Computed values

orthorhombic neptunium iron boride NpFeB4 (space group Pbam) | r²SCAN (remark: the magnetic order is undecided) | maximum local magnetic moment: 2.91 μ_B | saturation magnetization: 0.99 T | abs((N_↑ − N_↓)/(N_↑ + N_↓)) at E_F: 75 %
Fe3O4 (space group I212121) | r2SCAN+U | volume per atom: 10.8 Å^3/atom [observed: Fe3O4 (Fd-3m): volume = 10.53 Å³/atom (8 K, diffraction)]
rhombohedral titanium vanadium carbide TiVC (space group R3m) | PBEsol (remark: without LO-TO splitting) | highest phonon wavenumber at q = 0 (without LO–TO splitting): 701 cm^-1
NiAs-type SnCu | r²SCAN | mean density of states in a window of roughly ±0.2 eV centred on E_F: 0.299 states/eV per atom | mean carrier speed at the Fermi energy: 11.72 10⁵ m/s | direction-averaged ω_p: 8.250 eV | intraband plasma energy for polarisation parallel to the basal plane: 8.569 eV | Drude plasma frequency for light polarized along c: 7.571 eV | bulk resistivity × MFP, directional mean: 9.215 10⁻¹⁶ Ω m²
FePd3 (space group P63/mmc) | PBE | density: 10.59 g/cm3 | decomposition energy (negative if stable): -34 meV/atom | cohesive energy per atom: 4.11 eV per atom | density of states at the Fermi level: 0.54 per eV per atom
rhombohedral YMo(BO3)2 (space group R-3) | r2SCAN+U | net moment per magnetic atom from an unconstrained noncollinear calculation: 0.00 μ_B
SnSb2Te4, 2D slab, bilayer, parallel stacking, Te above subsurface Te | HSE06@PBE | calculated band gap E_g: 0.54 eV
RbI2Br (space group P213) | HSE06 | calculated band gap E_g: 2.95 eV
HfZrCO (space group P4/mmm) | r²SCAN | lowest optical phonon frequency at Γ (imaginary shown as negative): 161.3 cm^-1
Fe2TiO4 (space group Imma) | r2SCAN+U | enthalpy of formation: -2.24 eV per atom [observed: Fe2TiO4 (ulvöspinel, Fd-3m): formation enthalpy = -1497.5 kJ/mol (298 K)]
hexagonal MnBe2 intermetallic (space group P63/mmc), NM calculation | r²SCAN | volume per atom: 8.2 Å^3/atom
cubic rhodium cadmium boride Rh6Cd2B (space group Fm-3m) | r²SCAN | density: 11.10 g/cm3 | cohesive energy per atom: 4.73 eV per atom | density of states at the Fermi level: 0.76 per eV per atom
orthorhombic titanium tantalum silicide TiTaSi4 (space group Amm2), neutral hydrogen interstitial (H_i), supercell of 30 atoms | r²SCAN | maximum host-atom displacement Δr_max: 0.159 Å
trigonal RuIr intermetallic (space group P-3m1) | PBEsol | Θ_D (elastic): 442.3 K
tetragonal Ti2SiAs3 (space group P-4m2) | PBE | density: 5.90 g/cm3 | decomposition energy (negative if stable): 28 meV/atom | cohesive energy per atom: 4.63 eV per atom | density of states at the Fermi level: 0.32 per eV per atom
orthorhombic strontium calcium germanide SrCaGe (space group Pnma) | r2SCAN+rVV10 | net magnetic moment μ: 0.00 μB per atom
α-germanium telluride (space group R3m) | PBE | calculated band gap E_g: 0.40 eV [observed: optical gap = 0.8 eV (crystalline, approximate absorption edge, probably Burstein-shifted above the true gap)]
trigonal Mn3O(CN2)2 (space group P-3m1) | r²SCAN | maximum local magnetic moment: 4.16 μ_B | saturation magnetization: 0.00 T | energy advantage of parallel spin alignment over the best alternative arrangement: -91 meV per magnetic atom
cubic titanium technetium ruthenium antimonide TiTcRuSb (space group F-43m) | r2SCAN+rVV10 (remark: the magnetic order is undecided) | maximum local magnetic moment: 1.61 μ_B | saturation magnetization: 0.00 T | abs((N_↑ − N_↓)/(N_↑ + N_↓)) at E_F: 0.0 %
rhombohedral ruthenium osmium aluminum silicide RuOs3AlSi3 (space group R3) | r²SCAN | enthalpy of formation: -0.46 eV per atom
monoclinic yttrium manganese iron oxide YMnFeO4 (space group P2/m) | r2SCAN+U | enthalpy of formation: -2.60 eV per atom
cubic La6LuGa intermetallic (space group Fm-3m) | PBEsol | net magnetic moment μ: 0.00 μB per atom
hexagonal sodium arsenide (space group P63/mmc) | r2SCAN+rVV10 | calculated band gap E_g: 0.68 eV
trigonal magnesium cadmium sulfide Mg2Cd3S5 (space group P3m1) | r2SCAN+rVV10 | net magnetic moment μ: 0.00 μB per atom
rhombohedral ArCaCl2 (space group R-3m) | r2SCAN+rVV10 | density: 2.04 g/cm3 | decomposition energy (negative if stable): 32 meV/atom | cohesive energy per atom: 3.31 eV per atom
triclinic Sc2Ta4O2Se11 (space group P-1) | r2SCAN+rVV10 | decomposition energy (negative if stable): 60 meV/atom
monoclinic cesium iron gallium sulfide Cs2FeGaS4 (space group C2) | r2SCAN+rVV10 | density: 3.62 g/cm3 | cohesive energy per atom: 3.86 eV per atom
rhombohedral scandium indium aluminum nitride Sc2InAlN4 (space group R3m) | TPSS | volume per atom: 11.1 Å^3/atom
orthorhombic ytterbium lutetium magnesium silicide YbLuMgSi2 (space group Cmmm) | r²SCAN | volume per atom: 20.9 Å^3/atom
orthorhombic lanthanum manganite (space group Pnma) | r2SCAN+U+rVV10 | density: 6.69 g/cm3 | density of states at the Fermi level: 0.09 per eV per atom [observed: density = 6.57 g/cm³]
rhombohedral lithium zinc nitride LiZn4N3 (space group R-3m) | r²SCAN | volume per atom: 11.2 Å^3/atom
trigonal calcium gallium tin hydride CaGaSnH (space group P3m1) | r2SCAN with spin-orbit coupling | r²SCAN spin-splitting energy ΔE at the VBM: 0.000 meV | Rashba parameter at the VBM (r2SCAN): 0.01 eV Å | CB-edge spin splitting Δ_c from r2SCAN: 15 meV | r2SCAN VBM valley splitting: 0.000 meV